Computed values

When CsThS₃ [C2/m] is calculated with r²SCAN+rVV10, the V/N is 31.3 Å^3/atom.
We ran r²SCAN+U on a random mixed crystal of Ba₅V₂.₅Co₂.₅O₁₄ [C2/m] and found that its V/N is 14.2 Å^3/atom.
We ran r²SCAN+rVV10 on Zn₃Al₂As₄ [P-42m] and found that its V/N is 21.1 Å^3/atom.
When Ru₃Zn [P-6m2] (+1% (10-10) biaxial strain) is calculated with HISS, the V/N is 13.4 Å^3/atom.
We ran SevenNet-l3i5 (machine-learned potential) on aluminium arsenate [Cmmm] and found that its V/N is 9.3 Å^3/atom. As measured, AlAsO4 (P3121) has a volume of 13.63 Å³/atom (293 K, diffraction).
We ran vdW-DF3-opt1 on ScAgSn [P-6m2] and found that its V/N is 20.3 Å^3/atom. When ScAgSn (P-62m) is measured, the volume is 20.94 Å³/atom (293 K, diffraction).
When RbMnPuO6 [P312] is calculated with r²SCAN+U, the V/N is 16.5 Å^3/atom.
We ran r²SCAN+rVV10 on LiVP₂Se₆ [C2] and found that its V/N is 22.8 Å^3/atom.
We ran r²SCAN on Pt₂CoGa [I4/mmm] and found that its V/N is 13.9 Å^3/atom.
When ScAlZrSe₅ [C2/m] is calculated with r²SCAN+rVV10, the V/N is 25.4 Å^3/atom.
When ordered ZnS₀.₅Se₀.₂₅Te₀.₂₅ [P-4m2] is calculated with PET-OMat-S (machine-learned potential), the V/N is 23.2 Å^3/atom.
When HgGa₂Si₆Se₂ [R-3m] is calculated with r²SCAN+rVV10, the V/N is 23.1 Å^3/atom.
When hcp aluminium [P6₃/mmc] (uniaxial strain ε = -1.6% along [0001]) is calculated with PET-OMat-S (machine-learned potential), the V/N is 16.4 Å^3/atom. When unstrained Al (Fm-3m) is measured, the volume is 16.41 Å³/atom (diffraction).
We ran HSE06 on SrPdGa₂Si [C2] and found that its V/N is 19.5 Å^3/atom.
We ran r²SCAN on ordered Ba₀.₅Sr₀.₅SO₄ [P-3m1] and found that its V/N is 17.0 Å^3/atom.
We ran r²SCAN on ScMg₂Ag [I4/mmm] and found that its V/N is 20.6 Å^3/atom.
When PdAuAgIn [Pmmm] is calculated with BLYP (remark: doubtful: it relaxed to a cell whose proportions differ from the given one's by over 8%), the V/N is 19.7 Å^3/atom.
We ran PET-OMat-S (machine-learned potential) on inverse Heusler Mn2CoSi [F-43m] and found that its V/N is 11.1 Å^3/atom.
We ran r²SCAN+rVV10 on C32H36Br2N4 [P-1] and found that its V/N is 8.9 Å^3/atom.
When BaPb₃Dy₂Ta₂O₁₂ [P2₁] is calculated with r²SCAN, the V/N is 14.8 Å^3/atom.
When Pb₂InNpCl₈ [P2/m] is calculated with r²SCAN+U, the V/N is 33.4 Å^3/atom.
We ran r²SCAN+rVV10 on FrHCl₂ [Immm] and found that its V/N is 34.6 Å^3/atom.
We ran r²SCAN on Sc₃Pd₄ [R-3] and found that its V/N is 17.4 Å^3/atom.
We ran r²SCAN on Li₆PaO₆ [R-3m] and found that its V/N is 11.7 Å^3/atom.